[DFT (r2SCAN)] Sr2MgZn4Ge3 (P-4m2): modulus of elasticity in shear = 41.5 GPa, tensile modulus = 101 GPa, Poisson's ratio σ = 0.22, crystallographic density Dx = 5.48 g/cm^3, bulk modulus under hydrostatic loading = 59.5 GPa, universal anisotropy = 0.01
[r2SCAN+U] spinel manganese(II) chromite: modulus of elasticity in shear = 70.8 GPa, tensile modulus = 189 GPa, Poisson's ratio σ = 0.33, crystallographic density Dx = 4.91 g/cm^3, bulk modulus under hydrostatic loading = 187 GPa, universal anisotropy = 0.48; vs observed: density = 4.97 g/cm³ (cubic, 293 K), bulk modulus = 212 GPa (powder, 300 K, synchrotron XRD in helium-loaded diamond-anvil cell)
[r2SCAN+rVV10] La4AsTe3 (Cmmm): modulus of elasticity in shear = 32 GPa, tensile modulus = 82.2 GPa
[DFT (r2SCAN)] wurtz-stannite Ag2ZnSiS4: modulus of elasticity in shear = 20.6 GPa, tensile modulus = 56.0 GPa, Poisson's ratio σ = 0.36, crystallographic density Dx = 4.37 g/cm^3, bulk modulus under hydrostatic loading = 66.1 GPa, universal anisotropy = 0.53; vs observed: Ag2ZnSiS4 (monoclinic, Pc): density = 4.366 g/cm³ (calculated from X-ray cell)